{"formula": "Pt2ScO6", "sg": "P-31m", "xc": "DFT (r2SCAN)", "electronic density of states at the Fermi level N(EF) [per eV per atom]": 0.48}
{"formula": "CrN", "sg": "I41md", "xc": "DFT (r2SCAN)", "compression modulus [GPa]": 230, "expt.": "CrN (Pnma): bulk modulus 262 GPa (powder, 295 K, synchrotron XRD in a diamond-anvil cell)"}
{"formula": "Ga0.375In0.625As/GaSb0.3125As0.6875 heterostructure on a (001) InP substrate", "xc": "HSE06 with spin–orbit coupling", "ΔEc (GaSb0.3125As0.6875 relative to Ga0.375In0.625As) [eV]": 0.378, "ΔEv (Ga0.375In0.625As relative to GaSb0.3125As0.6875) [eV]": -0.286, "calculated energy gap of Ga0.375In0.625As [eV]": 0.536, "calculated energy gap of GaSb0.3125As0.6875 [eV]": 0.628}
{"formula": "Ag10Si4O13", "sg": "P-1", "case": "F_O center, chemical potentials from equilibrium with the compound's decomposition products, position 2i, (x, y, z) = (0.02, 0.79, 0.12)", "xc": "r²SCAN with HSE06 band edges", "defect formation energy E^f for a mid-gap Fermi level [eV]": 0.71}
{"formula": "C13H20N2O", "sg": "P-1", "case": "Cl on O's site", "xc": "r²SCAN+rVV10 with HSE06 band edges", "no-phonon line energy for hole trapping by the defect in charge state -1 [eV]": 3.28, "lattice reorganization energy λ (h⁺ capture, initial q = -1) [eV]": 1.24, "average phonon energy for hole capture in charge state -1 [meV]": 71, "classical barrier ΔEb for non-radiative hole capture in the -1 charge state [eV]": 0.85, "emission peak energy for radiative hole capture in charge state -1 [eV]": 2.05, "PL FWHM (300 K, hole capture, initial charge -1) [eV]": 0.74}
{"formula": "AgMg2GeTe4", "sg": "I-42m", "xc": "r²SCAN+rVV10", "density of states at the Fermi level with spin-orbit coupling [per eV per atom]": 0.49}
{"formula": "YMg5Ir2", "sg": "Immm", "xc": "DFT (r2SCAN)", "mean Bader basin volume V_Bader of Y [Å^3]": 17.7, "mean Bader basin volume V_Bader of Mg [Å^3]": 8.5, "mean Bader basin volume V_Bader of Ir [Å^3]": 51.5}
{"formula": "TaNiSe5", "sg": "Cmcm", "xc": "r²SCAN+rVV10", "volume-normalized absorption cross section of a small nanosphere in water (400–700 nm) [μm²/μm³]": 19, "volume-normalized absorption cross section of a small nanosphere in water (700–1350 nm) [μm²/μm³]": 5.4}
{"formula": "Ba3CeNi2O8", "sg": "P-3m1", "xc": "r²SCAN+U", "E(VB) − E(VB−1) in the spin channel of the valence-band maximum [eV]": 0.08}
{"formula": "Ta3B2As", "sg": "P6_3/mmc", "xc": "DFT (r2SCAN)", "calculated bandgap energy [eV]": 0.00}
{"formula": "C4H12Si", "sg": "Pnma", "xc": "HSE06+D3", "calculated bandgap energy [eV]": 7.20}
{"formula": "FeRhAu", "sg": "P4/nmm", "xc": "LDA (VWN)", "D(E) averaged from about 0.2 eV below to about 0.2 eV above EF [states/eV per atom]": 1.034, "spin polarization near the Fermi level [%]": -7.30, "highest spin moment of any atom [μB]": 2.679}
{"formula": "LiV3O6", "sg": "P1", "xc": "r²SCAN+U", "hull distance [meV/atom]": 32, "D_calc [g/cm3]": 4.34}
{"formula": "ZnAl2GeSb4", "sg": "I-42m", "xc": "DFT (r2SCAN)", "volume per atom [A^3/atom]": 29.0}
{"formula": "CdIn2S4", "sg": "R3m", "case": "constrained to the ZnIn2S4 lattice", "xc": "r²SCAN+D3(BJ)", "avg. NN distance rNN [Å]": 2.476, "average distance from the Cd site to its 4 nearest neighbors [Å]": 2.475}
{"formula": "AgH3C5O3S", "sg": "P-1", "xc": "DFT (r2SCAN)", "average second-order on-site IFC of Ag atoms [N/m]": 61, "average second-order on-site IFC of H atoms [N/m]": 232, "average second-order on-site IFC of C atoms [N/m]": 749, "average second-order on-site IFC of O atoms [N/m]": 356, "average second-order on-site IFC of S atoms [N/m]": 1132}
{"formula": "La6SiP4", "sg": "Cmcm", "case": "(001) facet, terminated by half a layer of LaSi, with La beneath", "xc": "r²SCAN+rVV10", "average surface stress (fxx + fyy)/2 (positive in tension) [N/m]": 0.1}
{"formula": "t-ZrO2 (100)/monoclinic ScAl3N4 (010) [wurtzite (11-20)] interface", "xc": "r²SCAN+rVV10 with HSE06 band edges", "ΔEv (ZrO2 relative to ScAl3N4) [eV]": -1.63, "ΔEc (ZrO2 relative to ScAl3N4) [eV]": -0.977}
{"formula": "ordered Ga0.5In0.5P", "sg": "P3m1", "xc": "DFT (PBEsol)", "remark": "doubtful", "static εr": 13.3}
{"formula": "RbNbO(P2O7)", "sg": "P2_1/c", "xc": "DFT (r2SCAN)", "density-of-states mass of conduction electrons [m_0]": 9.6, "conduction-band effective DOS at 300 K [per cm³]": 7.5e+20, "ΔE to next CB [eV]": 0.00, "effective mass of holes [m_0]": 15, "valence band DOS mass [m_0]": 11, "valence band effective density of states Nv at 300 K [per cm³]": 9.5e+20}
{"formula": "C20H16Cl4", "sg": "P-1", "xc": "r²SCAN with spin–orbit coupling", "spin-splitting energy ΔE (VB) [meV]": 0.00, "coefficient α of the SOC-induced valence-band spin splitting [eV Å]": 0.00, "spin splitting ΔCB [meV]": 0.00, "coefficient α of the linear-in-k spin splitting in the conduction band [eV Å]": 0.00}
{"formula": "C-type Lu2Si2O7 (110) with a hexagonal MoS2 (0001) overlayer", "xc": "r²SCAN+rVV10", "ideal work of separation (W_sep) [J/m2]": 0.346, "shortest interatomic distance across the interface [Å]": 2.84, "interfacial dipole shift [eV]": -0.126}
{"formula": "CaAu5", "sg": "F-43m", "xc": "HSE12s", "D(E) averaged from about 0.2 eV below to about 0.2 eV above EF [states/eV per atom]": 0.284}
{"formula": "trigonal AgScSe2 (10-12) with a hexagonal Co (10-10) overlayer", "xc": "r²SCAN+rVV10", "shortest interatomic distance across the interface [Å]": 2.30, "interfacial dipole shift [eV]": 0.23}
{"formula": "La3Pt3Bi4", "sg": "I-43d", "xc": "r²SCAN+rVV10", "ωp [eV]": 1.63, "√⟨v_F²⟩ [×10⁵ m/s]": 1.85, "ρ·λ [×10⁻¹⁶ Ω m²]": 39.0}
{"formula": "orthorhombic MnGeN2", "xc": "DFT (r2SCAN)", "formation enthalpy [eV atom⁻¹]": -0.40}
{"formula": "Ta2MoO6", "sg": "P-31m", "xc": "r²SCAN+U", "remark": "In frozen waves, with the same functional and other k-points, the mode nearest to the one at 556 cm⁻¹ lies at 501, so that frequency is doubtful", "percentage change in lattice constant a for a volume change of 1%": 0.18, "percent c-axis strain at 1% volumetric strain": 0.63}
{"formula": "hexagonal La2O3", "sg": "P-3m1", "case": "N on O's site next to interstitial H", "xc": "hybrid DFT (HSE06)", "remark": "the host may rearrange around N_O–H_i(+2)", "transition level ε(+2/0) measured from the VBM [eV]": 1.56, "transition level ε(+2/0) measured down from the CBM [eV]": 3.75}
{"formula": "CsLaIn2Br6", "sg": "R3", "case": "neutral V_Cs center, periodic cell with 40 atoms", "xc": "hybrid DFT (HSE06)", "calculated maximum bandgap in the neighbourhood of the Fermi energy [eV]": 2.626, "calculated E_gap (HOMO-LUMO) [eV]": 0.000}
{"formula": "Sr2Rh3Ge", "sg": "R-3m", "xc": "DFT (r2SCAN)", "absorptive part of the interband relative permittivity at 0.5 eV": 38, "absorptive part of the interband relative permittivity at 0.75 eV": 39, "absorptive part of the interband relative permittivity at 1 eV": 27, "absorptive part of the interband relative permittivity at 1.25 eV": 30, "absorptive part of the interband relative permittivity at 1.5 eV": 31, "absorptive part of the interband relative permittivity at 2 eV": 19}
{"formula": "BaSr2As2", "sg": "P-3m1", "xc": "r²SCAN with spin–orbit coupling", "Seebeck coefficient Sa of the undoped material at 900 K [μV K⁻¹]": -510, "c-axis Seebeck coefficient αc (undoped, T = 900 K) [μV K⁻¹]": -744}
{"formula": "Ta0.85La0.15O2.35 glass", "xc": "r²SCAN+rVV10", "remark": "a learned potential made the glass; this method failed its lab check; its conductivities tend to be low", "kAF (T = 600 K) [W/(m·K)]": 0.756}